Calculated properties

* TaHfC₂ in R3̄m: PET-OMAD-S (machine-learned potential) entropy S at T = 298.15 K 81.16 J/(mol K)
* delafossite CuInO2 in R-3m: GGA-PBEsol entropy S at T = 298.15 K 97.00 J/(mol K)
* delafossite CuAlO₂ in R3̄m: GGA-PBEsol entropy S at T = 298.15 K 64.92 J/(mol K); vs lab value: standard entropy 16 cal/(mol K) (298 K)
* Cd3SnSe4 in P4/mmm: PET-OMAD-S (machine-learned potential) entropy S at T = 298.15 K 369.36 J/(mol K)
* GaAlP₂ in P3m1: PET-OMAD-S (machine-learned potential) entropy S at T = 298.15 K 98.52 J/(mol K)
* delafossite CuGaO2 in R-3m, at 20 GPa: PET-OMAD-S (machine-learned potential) entropy S at T = 298.15 K 77.96 J/(mol K); vs lab value: CuGaO2 (R-3m) at ambient pressure: standard entropy 83.3 J/(mol K) (298 K)
* hexagonal K₃Sb: GGA-PBEsol entropy S at T = 298.15 K 204.00 J/(mol K)
* stishovite (SiO2) in P42/mnm, at 16 GPa: PET-OMAD-S (machine-learned potential) entropy S at T = 298.15 K 23.325 J/(mol K); vs lab value: SiO2 (P42/mnm) at ambient pressure: standard entropy 24 J/(mol K) (polycrystal, 298.15 K, thermal relaxation calorimetry)
* wurtzite ZnS in P63mc, at 2.5 GPa: PET-OMAD-S (machine-learned potential) entropy S at T = 298.15 K 57.54 J/(mol K); vs lab value: ZnS (sphalerite, F-43m) at ambient pressure: standard entropy 57.7 J/(mol K) (298.15 K)
* hexagonal delafossite CuScO₂: GGA-PBEsol entropy S at T = 298.15 K 89.76 J/(mol K)
* NaYS₂ in R3̄m: GGA-PBEsol entropy S at T = 298.15 K 121.00 J/(mol K)
* KBiS₂ in R3̄m: GGA-PBEsol entropy S at T = 298.15 K 151.96 J/(mol K)
* Ta₃TiC₄ in P4/mmm: PET-OMAD-S (machine-learned potential) entropy S at T = 298.15 K 156.24 J/(mol K)
* Al2SbP in R-3m: PET-OMAD-S (machine-learned potential) entropy S at T = 298.15 K 130.64 J/(mol K)
* Ca2NCl in R-3m: PET-OMAD-S (machine-learned potential) entropy S at T = 298.15 K 102.20 J/(mol K)
* D022 VNi3 in I4/mmm: GGA-PBEsol entropy S at T = 298.15 K 106.80 J/(mol K)
* ZrTaC₂ in P4/mmm: GGA-PBEsol entropy S at T = 298.15 K 73.48 J/(mol K)
* WC-type NbN: GGA-PBEsol entropy S at T = 298.15 K 28.02 J/(mol K); vs lab value: NbN (phase not stated): standard entropy 8.25 cal/(mol K) (298 K)
* ZnGeN₂ in R3m: GGA-PBEsol entropy S at T = 298.15 K 71.52 J/(mol K)
* tetragonal PtS: GGA-PBEsol entropy S at T = 298.15 K 56.18 J/(mol K); vs lab value: standard entropy 55.1 J/(mol K) (cooperite, 298.15 K)
* PdHg₂ in P4/mmm: GGA-PBEsol entropy S at T = 298.15 K 149.76 J/(mol K)
* BaAlGeH in P3m1: PET-OMAD-S (machine-learned potential) entropy S at T = 298.15 K 111.48 J/(mol K)
* wurtzite BeS in P63mc: PET-OMAD-S (machine-learned potential) entropy S at T = 298.15 K 30.66 J/(mol K); vs lab value: BeS (cubic, F-43m): standard entropy 34 J/(mol K)
* GeSi7 in R3m: PET-OMAD-S (machine-learned potential) entropy S at T = 298.15 K 171.04 J/(mol K)
* AgAl in I4₁/amd: GGA-PBEsol entropy S at T = 298.15 K 75.10 J/(mol K)
* VAs in P6₃/mmc: GGA-PBEsol entropy S at T = 298.15 K 52.78 J/(mol K)
* hcp Os: GGA-PBE entropy S at T = 298.15 K 32.91 J/(mol K); vs lab value: standard entropy 32.6 J/(mol K) (hcp, 298 K)
* rutile SnO2 in P42/mnm: GGA-PBEsol entropy S at T = 298.15 K 56.10 J/(mol K); vs lab value: standard entropy 49.04 J/(mol K) (tetragonal, 298 K)
* Ga2AlSb3 in P3m1: PET-OMAD-S (machine-learned potential) entropy S at T = 298.15 K 223.44 J/(mol K)
* YTlTe₂ in R3̄m: GGA-PBEsol entropy S at T = 298.15 K 198.28 J/(mol K)
* hexagonal close-packed Mg, at 0.5 GPa: PET-OMAD-S (machine-learned potential) entropy S at T = 298.15 K 30.90 J/(mol K); vs lab value: Mg (P63/mmc) at ambient pressure: standard entropy 7.77 cal/(mol K) (298 K, heat capacity integration)
* wurtzite InAs in P63mc: GGA-PBEsol entropy S at T = 298.15 K 78.80 J/(mol K); vs lab value: InAs (F-43m): standard entropy 75.7 J/(mol K) (single crystal, 298 K)